| compound | space group | measured | theory | result |
|---|---|---|---|---|
| orthorhombic Na₂Ga₂GeS₆ | Fdd2 | - | r2SCAN+rVV10 | shear modulus 11 GPa; Young's modulus 29 GPa |
| Cs2KMn3F12 | C2/c | - | r2SCAN+U | shear modulus 18.2 GPa; Young's modulus 45.8 GPa; Poisson coefficient 0.26; D_calc 3.87 g cm⁻³; B 30.7 GPa; universal elastic anisotropy index 0.27 |
| monoclinic Y₂RhSn | P2₁/m | - | r²SCAN | shear modulus 31.7 GPa; Young's modulus 83.5 GPa; Poisson coefficient 0.32; D_calc 6.66 g cm⁻³; B 75.5 GPa; universal elastic anisotropy index 0.78 |
| Ba8IrZn2 | C2/m | - | r2SCAN+rVV10 | shear modulus 4.4 GPa; Young's modulus 11.6 GPa; Poisson coefficient 0.33; D_calc 4.31 g cm⁻³; B 11.0 GPa; universal elastic anisotropy index 2.7 |
| HfZr2Ge2 | P4/mbm | - | r²SCAN | shear modulus 89 GPa; Young's modulus 218 GPa |
| monoclinic Rb₂(H₃PO₄)(SeO₄) | Pc | - | r²SCAN | shear modulus 9.7 GPa; Young's modulus 25.6 GPa; Poisson coefficient 0.32; D_calc 3.12 g cm⁻³; B 22.6 GPa; universal elastic anisotropy index 1.4 |
| M'-yttrium orthotantalate | - | YTaO4 (P2/c): Young's modulus = 182 GPa (film, nanoindentation) | r²SCAN | shear modulus 76 GPa; Young's modulus 197 GPa |
| rhombohedral Cr2Se3 | R-3 | Cr2Se3 (M (monoclinic, I2/m), C2/m): density = 5.8 g/cm³ | r²SCAN | shear modulus 42.6 GPa; Young's modulus 104 GPa; Poisson coefficient 0.22; D_calc 5.53 g cm⁻³; B 61.9 GPa; universal elastic anisotropy index 0.11 |
| triclinic C₃₄H₂₈Cl₄Cu₂N₂O₈ | P1̄ | - | r2SCAN+rVV10 | shear modulus 6.0 GPa; Young's modulus 15.4 GPa; Poisson coefficient 0.29; D_calc 1.71 g cm⁻³; B 11.6 GPa; universal elastic anisotropy index 4.0 |
| monoclinic Ba₃ScSb₃ | P2₁/c | - | r2SCAN+rVV10 | shear modulus 14.8 GPa; Young's modulus 38.2 GPa; Poisson coefficient 0.29; D_calc 4.80 g cm⁻³; B 30.5 GPa; universal elastic anisotropy index 0.15 |
| eta-Hf₃N₂ | - | - | r²SCAN | shear modulus 151 GPa; Young's modulus 370 GPa; Poisson coefficient 0.22; D_calc 13.5 g cm⁻³; B 223 GPa; universal elastic anisotropy index 0.14 |
| SrLaAgTe2Se | Cmcm | - | r2SCAN+rVV10 | shear modulus 23.2 GPa; Young's modulus 59.3 GPa; Poisson coefficient 0.28; D_calc 6.09 g cm⁻³; B 44.1 GPa; universal elastic anisotropy index 0.24 |